{"compound": "In2S3", "space_group": "Pbcn", "method": "MACE-MPA-0 (machine-learned potential)", "remark": "without LO-TO splitting", "highest zone-center phonon [cm-1]": 318, "experimental value": "In2S3 (tetragonal defect spinel, I41/amd): highest zone-centre phonon 367 cm⁻¹ (Raman scattering)"}
{"compound": "rock-salt CoO", "space_group": "Fm-3m", "method": "r2SCAN+D3", "remark": "D3 may have made this false; without LO-TO splitting", "highest zone-center phonon [cm-1]": 335, "experimental value": "highest zone-centre phonon 335.2 cm⁻¹ (295 K, infrared reflectivity)"}
{"compound": "HgGaSbTe", "space_group": "R3m", "method": "r2SCAN+rVV10", "remark": "without LO-TO splitting", "highest zone-center phonon [cm-1]": 212}
{"compound": "sodalite-type Cd4Al6O12S", "method": "r2SCAN", "remark": "without LO-TO splitting", "highest zone-center phonon [cm-1]": 864}
{"compound": "NbZn2In", "space_group": "P4/mmm", "method": "PBEsol", "remark": "without LO-TO splitting", "highest zone-center phonon [cm-1]": 233}
{"compound": "Rb2Pd3Se4", "space_group": "Fddd", "method": "r2SCAN+rVV10", "remark": "without LO-TO splitting", "highest zone-center phonon [cm-1]": 254}
{"compound": "C3Ge2Si", "space_group": "P3m1", "method": "PBEsol", "remark": "without LO-TO splitting", "highest zone-center phonon [cm-1]": 833}
{"compound": "SrYF5", "space_group": "P4/mmm", "method": "PBEsol", "remark": "without LO-TO splitting", "highest zone-center phonon [cm-1]": 435}
{"compound": "arsenopyrite-type RuSbTe", "method": "r2SCAN", "remark": "without LO-TO splitting", "highest zone-center phonon [cm-1]": 253}
{"compound": "Co2NiPd", "space_group": "P21/m", "method": "PET-OMat-S (machine-learned potential)", "remark": "without LO-TO splitting", "highest zone-center phonon [cm-1]": 259}
{"compound": "CuBi2F8", "space_group": "C2/m", "method": "HSE06", "remark": "without LO-TO splitting", "highest zone-center phonon [cm-1]": 546}
{"compound": "Rb3BS3", "space_group": "P21/c", "method": "r2SCAN+rVV10", "remark": "without LO-TO splitting", "highest zone-center phonon [cm-1]": 818}
{"compound": "Ag2As2O7", "space_group": "C2/m", "method": "r2SCAN", "remark": "has imaginary modes; without LO-TO splitting", "highest zone-center phonon [cm-1]": 931}
{"compound": "VNi2Ag", "space_group": "P4/mmm", "system": "on the lattice of VPd2Ag", "method": "r2SCAN", "remark": "without LO-TO splitting", "highest zone-center phonon [cm-1]": 233}
{"compound": "Zn2NiTeO6", "space_group": "C2/c", "method": "r2SCAN+U", "remark": "has imaginary modes; without LO-TO splitting", "highest zone-center phonon [cm-1]": 722}
{"compound": "CrMnRh4Al2", "space_group": "P4/mmm", "method": "SevenNet-l3i5 (machine-learned potential)", "remark": "without LO-TO splitting", "highest zone-center phonon [cm-1]": 337}
{"compound": "Sr4CaS5", "space_group": "I4/mmm", "method": "HSE06", "remark": "without LO-TO splitting", "highest zone-center phonon [cm-1]": 292}
{"compound": "Li2TaNbO6", "space_group": "R3", "method": "r2SCAN", "remark": "without LO-TO splitting", "highest zone-center phonon [cm-1]": 902}
{"compound": "RuAsSe", "space_group": "P21/c", "system": "on the lattice of FeAsSe", "method": "PBEsol", "remark": "without LO-TO splitting", "highest zone-center phonon [cm-1]": 381}
{"compound": "TiP-type ZrAs", "method": "r2SCAN", "remark": "without LO-TO splitting", "highest zone-center phonon [cm-1]": 259}
{"compound": "skippenite (Bi2Se2Te)", "space_group": "R-3m", "system": "+0.75% biaxial strain in the (0001) plane", "method": "PET-OMat-S+D3(BJ) (machine-learned potential)", "remark": "without LO-TO splitting", "highest zone-center phonon [cm-1]": 160, "experimental value": "unstrained Bi2Se2Te (rhombohedral tetradymite-type, R-3m): highest zone-centre phonon 159 cm⁻¹ (300 K, polarised micro-Raman)"}
{"compound": "NaBa3TaS6", "space_group": "R-3c", "method": "r2SCAN+rVV10", "remark": "without LO-TO splitting", "highest zone-center phonon [cm-1]": 374}
{"compound": "IrNb3(PO4)6", "space_group": "R3", "method": "r2SCAN", "remark": "without LO-TO splitting", "highest zone-center phonon [cm-1]": 1235}
{"compound": "PbSnSe2", "space_group": "R3m", "method": "optB88-vdW", "remark": "without LO-TO splitting", "highest zone-center phonon [cm-1]": 155}
{"compound": "Nb4AsP3", "space_group": "C2", "method": "r2SCAN", "remark": "without LO-TO splitting", "highest zone-center phonon [cm-1]": 391}
{"compound": "Sc3CoZn2", "space_group": "P4/mmm", "method": "PET-OMat-S (machine-learned potential)", "remark": "without LO-TO splitting", "highest zone-center phonon [cm-1]": 261}
{"compound": "Sn3Ge2C", "space_group": "I-4m2", "method": "rev-vdW-DF2", "remark": "without LO-TO splitting", "highest zone-center phonon [cm-1]": 424}
{"compound": "RaMgAsH", "space_group": "P3m1", "method": "PBEsol", "remark": "without LO-TO splitting", "highest zone-center phonon [cm-1]": 949}
{"compound": "Ru3Ir2NiAl2", "space_group": "P4/mmm", "method": "PET-OMat-S (machine-learned potential)", "remark": "without LO-TO splitting", "highest zone-center phonon [cm-1]": 318}
{"compound": "Cr2MoFe", "space_group": "Fm-3m", "method": "r2SCAN", "remark": "not the ground state; doubtful; without LO-TO splitting", "highest zone-center phonon [cm-1]": 256}
{"compound": "Cu2HgGeTe2SSe", "space_group": "Cm", "system": "+1.2% uniaxial strain along [001]", "method": "r2SCAN", "remark": "without LO-TO splitting", "highest zone-center phonon [cm-1]": 311}
{"compound": "Ti2CoIr2CuGa2", "space_group": "P-4m2", "method": "r2SCAN", "remark": "without LO-TO splitting", "highest zone-center phonon [cm-1]": 297}